Computed values

Calculations on W₄NbTa₃ in Cmmm with r²SCAN yield an intrinsic resistivity at 300 K of 7 uOhm cm.
Calculations on L12 Pd₃Ti with r²SCAN yield an intrinsic resistivity at 300 K of 13 uOhm cm.
With PBEsol + spin-orbit coupling, we obtain for TiSb₂ in I4/mcm an intrinsic resistivity at 300 K of 49 uOhm cm.
Calculations on L12 Al₃Sc with PBEsol yield an intrinsic resistivity at 300 K of 6 uOhm cm.
Calculations on AlCu in P2₁/m with r²SCAN yield an intrinsic resistivity at 300 K of 7 uOhm cm. Experimentally, AlCu (C2/m) has a resistivity of 8.7 μΩ cm (295 K).
Calculations on AlCu₂Ta in P4mm with r²SCAN yield an intrinsic resistivity at 300 K of 13 uOhm cm.
Calculations on L10 AuAg with r²SCAN yield an intrinsic resistivity at 300 K of 3 uOhm cm.